First-principles data

Y8PdCu2 (space group C2/m, monoclinic) / r2SCAN / magnetic moment per atom: 0.1 μ_B/atom
C11H20N2O3 (space group P1, triclinic) / r²SCAN+rVV10 / bulk modulus B: 14 GPa
K2AgBr4 (space group P4/mmm) / r²SCAN+rVV10 / hull distance: 33 meV/atom / cohesive energy of the solid: 2.82 eV/atom / ρ: 3.65 g/cm³
Cd3In2Te6 (space group C2, monoclinic) / r²SCAN+rVV10 / volume per atom: 35 A^3/atom
ScUS3 (space group Cmcm, orthorhombic) / HSE06 / calculated bandgap energy: 0.2 eV
ZnWO4 (space group P2/c) / PET-OMat, Reuss's bound at 300 K, on a structure that the potential relaxed and DFT didn't / bulk modulus B: 127 GPa; vs measured: bulk modulus = 145 GPa (wolframite, powder, high-pressure x-ray diffraction)
DyCoGa5 (space group P4/mmm) / r2SCAN / bulk modulus B: 98 GPa
BaNi2Sb2 (space group C2/m, monoclinic) / HSE06 / calculated bandgap energy: 0.0 eV
Pt3RhCu2Al6 (space group I4mm, tetragonal), biaxial ε_∥ = +2%, (001) plane / HSE06 / calculated bandgap energy: 0.0 eV
In2TeSe4 (space group I4/m, tetragonal) / Boltzmann equation in r²SCAN+rVV10 / fraction of the phonon thermal conductivity carried by interband tunneling at 300 K (r2SCAN BTE): 2.38 % / κ_L anisotropy (max/min) at 300 K from the r²SCAN phonon BTE: 1.34 / r2SCAN BTE phonon thermal conductivity κ_ph in the direction of poorest heat conduction at 300 K: 2.94 W/m-K / mean relative phonon linewidth at 300 K (BTE, r2SCAN): 1.91 % / average κ_L at 300 K (BTE, r2SCAN): 3.27 W/m-K / mean phonon thermal conductivity κ_ph at 300 K and 50 nm grain size calculated using r2SCAN with van der Waals corrections: 1.7 W/m-K
Cs2ZrI4Cl2 (space group C2/m, monoclinic) / r²SCAN+rVV10 / Zr quadrupolar coupling magnitude: 40.1 MHz / highest ν_NQR(Zr): 12.0 MHz / electric field gradient V_zz at I: 23.4 ×10²¹ V/m² / electric field gradient asymmetry η at the iodine nucleus: 0.33 / I quadrupolar coupling magnitude: 388 MHz / highest ν_NQR(I): 114 MHz
ordered ZnTe0.75Se0.25 (space group P-43m, cubic) / r²SCAN+rVV10 / averaged Zn self-IFC: 90 N/m / averaged Te self-IFC: 132 N/m / averaged Se self-IFC: 122 N/m
Fe2VS4 (space group P-1, triclinic) / r2SCAN / largest sphere-integrated spin magnetic moment: 3.42 μB
Ba2CuZn (space group R3m, rhombohedral) / optPBE-vdW / average DOS within approximately ±0.2 eV of the Fermi level: 0.869 states/eV per atom / average v_F: 3.771 10⁵ m/s
NiRhTe4 (space group P2/m, monoclinic) / r²SCAN+rVV10 / DOS at E_F with SOC: 0.31 per eV per atom
Hf2LuCo9 (space group R-3m, rhombohedral) / PET-OMat-S (machine-learned potential) / wavenumber of the lowest-lying optical phonon at the Brillouin zone centre (negative if imaginary): 78.10 cm-1